Simulation summary

r²SCAN predicts that tetragonal Zr2TiPt4Sb4 (I-42m, No. 121) has an electron Fröhlich coupling constant of 0.131, a binding energy of the electron polaron of 3.3 meV, an electron polaron effective mass of 0.35 m_e, a Fröhlich electron-phonon coupling parameter for holes of 0.169, a h⁺ polaron binding energy of 4.2 meV and a polaron effective mass m_p* (holes) of 0.50 m_e. r2SCAN+U+rVV10 predicts that triclinic NiSb2F12 (nickel(II) hexafluoroantimonate) (P-1, No. 2) has a magnetic moment per atom of 0.00 Bohr magnetons per atom. HSE06 gives orthorhombic Tl2TiO5 (Pnma, No. 62) a calculated E_gap of 1.92 eV. r2SCAN+rVV10 gives monoclinic Ni2Sb2Se5 (Cm, No. 8) an average volume per atom of 22.1 A^3/atom. r²SCAN predicts that monoclinic samarium oxymolybdate (remark: 4f levels left out) has an energy above the convex hull of 0.0 meV atom⁻¹ and a D_calc of 6.73 g/cm³. vdW-DF2 predicts that tetragonal Ca4GeSe5 (I4, No. 79) has an average volume per atom of 27.7 A^3/atom. PBEsol gives a monoclinic AuCu2NiSn2(100) slab (C2/m, No. 12) (19.5 Å thick layer) a γ_surf of 0.94 J m-2. HSE06+D3 predicts that AlB2-type vanadium diboride (P6/mmm, No. 191) has a formation energy from the elements of -0.87 eV atom⁻¹. In the lab, VB2 (P6/mmm) shows a formation enthalpy of -203.67 kJ/mol (298 K). r2SCAN+rVV10 with HSE06 band edges gives a film of cubic CoSi2(111) on monoclinic HfO2(10-1) (remark: this method failed a lab check: a barrier's change between two metals on one substrate) a Schottky barrier Φ_n of 1.68 eV and a Schottky barrier Φ_p of 3.98 eV. r²SCAN predicts that monoclinic BaCu2Sn2 (C2/m, No. 12) has a reflectivity at 450 nm of 47 %, a reflectivity at 550 nm of 51 %, a reflectivity at 633 nm of 46 % and a reflectivity at 650 nm of 45 %. r2SCAN+rVV10 shifted to the HSE06 gap predicts that orthorhombic CsRbAgBi (Ama2, No. 40) has a refractive index extrapolated to infinite wavelength of 2.75, an electronic contribution to the dielectric constant of 7.55, a RI at 589 nm of 4.11, a Δn(λ → ∞) of 0.479, a Δn(589 nm) of 1.159 and a direct optical absorption onset E_onset at 1 μm⁻¹ of 1.87 eV. r2SCAN+rVV10 with HSE06 band edges predicts that Co on Cu's site in CuAsO4 (C2/m) (remark: further charges may be stable) has an unpaired-spin count for q = +1 of 3 and an unpaired-spin count for q = 0 of 2. r²SCAN predicts that orthorhombic KAgF3 (potassium trifluoroargentate(II)) (Pnma, No. 62) has a splitting between the top valence band and the next same-spin band of 0.54 eV. r²SCAN gives orthorhombic Ta3V3Rh2 (Pmm2, No. 25) a width of the energy range where the principal components of Re ε differ in sign of 0.00 eV and a ⟨ε_2^inter⟩ (800–2500 nm) of 65. r2SCAN + SOC predicts that CB electrons in hexagonal tungsten carbide (remark: The undoped crystal's own electrons and holes change the coefficient by 10 μV/K or more up to 10²¹ per cm³ at 300 K, up to 10²¹ at 600 K and up to 10²¹ at 900 K, and the second set's often at heavier doping and lower temperature too. Those values, of which some even have their sign reversed, hang on the overlap, and on giving electrons and holes the same relaxation time. r2SCAN can close a real gap. HSE06 gives these bands no gap) has a Seebeck coefficient S at T = 300 K and doping concentration 1e+18 cm⁻³ of 12 uV/K, a Seebeck coefficient S at T = 300 K and doping concentration 1e+19 cm⁻³ of 12 uV/K, a Seebeck coefficient S at T = 300 K and doping concentration 1e+20 cm⁻³ of 12 uV/K and a Seebeck coefficient S at T = 300 K and doping concentration 1e+21 cm⁻³ of 9 uV/K. r²SCAN predicts that trigonal SrAlGeH (P3m1, No. 156) (remark: signs depend on the cell's orientation) has a piezoelectric strain constant d15 of -0.8 pC/N, a piezoelectric strain constant d22 of 2.5 pC/N, a piezoelectric strain constant d31 of 0.1 pC/N and a piezoelectric strain constant d33 of -8.4 pC/N. r²SCAN predicts that Ag2CuPS4 (I-4) has an effective e_33 along the optimum direction of 0.55 C/m² and an unsigned hydrostatic piezo coefficient d_h of 0.0 pC/N. r2SCAN+rVV10 gives orthorhombic BaMg2Se3 (Immm, No. 71) (calculated at 600 K) a lattice thermal conductivity of 1.2 W/m-K, a k_L (no isotope scattering) of 1.2 W/m-K, a lattice thermal conductivity at a grain size of 100 nm of 0.97 W/m-K, a phonon thermal diffusivity of 0.76 mm²/s, a constant-volume heat capacity of 1.56 MJ/(m³ K) and an anharmonic phonon line width in % of frequency (heat-capacity-weighted average) of 7.1. r²SCAN gives orthorhombic CdPd2(PO4)2 (Fddd, No. 70) a DOS effective mass m_d* of the conduction band of 0.89 m_e, a conduction-band effective DOS at 300 K of 2.1e+19 per cm³, a CB1–CB2 separation of 0.21 eV, an effective mass of holes of 2.3 m_e, a hole DOS mass m_dh of 4.1 m_e and an effective valence band density of states (300 K) of 2.1e+20 per cm³. r2SCAN with HSE06 band edges predicts that Sr-site Li (LiSr) in monoclinic Sr6Y2Ga4O15 (C2, No. 5) (2a site (0, 0, 0), most favorable growth conditions for the defect) (remark: further charges may be stable) has a formation energy with the Fermi level at midgap of 0.53 eV. r2SCAN+U shifted to the HSE06 gap predicts that rhombohedral FeSn3(PO4)6 (R3, No. 146) has a calculated absorption edge offset above E_g of 0.08 eV, a direct optical absorption onset E_onset at 10 μm⁻¹ of 1.19 eV and a maximum theoretical PV efficiency for a 0.5-micrometer-thick absorber (direct absorption only) of 27.3 %. r²SCAN gives orthorhombic LaGaTe2 (Cmcm, No. 63) a shear modulus G of 23 GPa and a Young modulus of 59 GPa. r2SCAN + SOC gives tetragonal CuAl2AsSe2 (I-4m2, No. 119) (remark: The undoped crystal's own electrons and holes change the coefficient by 10 μV/K or more up to 10¹⁸ per cm³ at 900 K, and the second set's often at heavier doping and lower temperature too. Those values hang on the gap, and on giving electrons and holes the same relaxation time. r2SCAN usually makes a gap too narrow. HSE06 gives these bands a gap of 1.77 eV) a thermoelectric power of the undoped crystal parallel to the a axis at 600 K of -612 uV/K, a thermoelectric power of the undoped crystal parallel to the a axis at 900 K of -420 uV/K, an intrinsic Seebeck coefficient along the c axis at 600 K of -530 uV/K and an intrinsic Seebeck coefficient along the c axis at 900 K of -349 uV/K. r2SCAN+rVV10 with HSE06 band edges gives Zn-site Li (LiZn) in monoclinic ordered ZnTe0.5Se0.5 (Cm, No. 8) (2a site (0.75, 0, 0.22), most favorable growth conditions for the defect) a defect formation energy at the valence band maximum (q = 0) of 0.90 eV and a defect formation energy at the valence band maximum (q = -1) of 0.95 eV. r2SCAN+rVV10 gives rhombohedral AgSb2Te4 (R-3m, No. 166) an average volume per atom of 29.9 A^3/atom. PBE0 gives C on N's site next to Li on Al's site in wurtzite AlN (P63mc) (remark: C_N–Li_Al can rearrange into a lower defect) a pair binding energy for (C_N-Li_Al)⁻ from C_N⁰ + Li_Al⁻ (positive = bound) of 1.17 eV, a pair binding energy for (C_N-Li_Al)²⁻ from C_N⁻ + Li_Al⁻ (positive = bound) of 0.59 eV and a pair binding energy for (C_N-Li_Al)³⁻ from C_N⁻ + Li_Al²⁻ (positive = bound) of -1.63 eV. PBEsol+U gives infinite-layer SrCuO2 (remark: without LO-TO splitting) an ω_max(Γ) of 515 1/cm. Experiment gives SrCuO2 (Cmcm) a highest zone-centre phonon of 580 cm⁻¹ (single crystal, polarized far-infrared reflectivity fit). r2SCAN+rVV10 gives rhombohedral C3H9B3Cl9N3Si3 (R3c, No. 161) an average volume per atom of 16.2 A^3/atom. Experimentally, it has a volume of 17.36 Å³/atom (diffraction). rVV10 predicts that rhombohedral Al7As4Sb3 (R3, No. 146) has a direction-averaged hole mass m_h (harmonic mean) of 0.183 m_e. r²SCAN gives Nb2RuAl3 (P63/mmc) (remark: metallic, and in good metals electrons carry most of the heat) a Wiedemann–Franz electronic thermal conductivity at 300 K of 16 W/m-K, a B/G ratio of 1.81, a longitudinal sound velocity of 6.87 km s⁻¹, a v_t of 3.88 km s⁻¹, a mean acoustic wave velocity of 4.31 km s⁻¹, a θ_Debye of 516 K and a κ_L,min of 1.3 W/m-K. HSE06 gives interstitial Br in GaPoBr (P21/c) a charge-state transition level (+/-) referenced to the VBM of 1.08 eV and a charge-state transition level (+/-) under the CBM of 1.11 eV. r2SCAN+U predicts that hexagonal Ba3MnTi2O9 (P63mc, No. 186) has an elastic tensor component C11 of 260 GPa, an elastic tensor component C12 of 84.0 GPa, an elastic tensor component C13 of 58.9 GPa, an elastic tensor component C33 of 269 GPa and an elastic tensor component C44 of 68.2 GPa.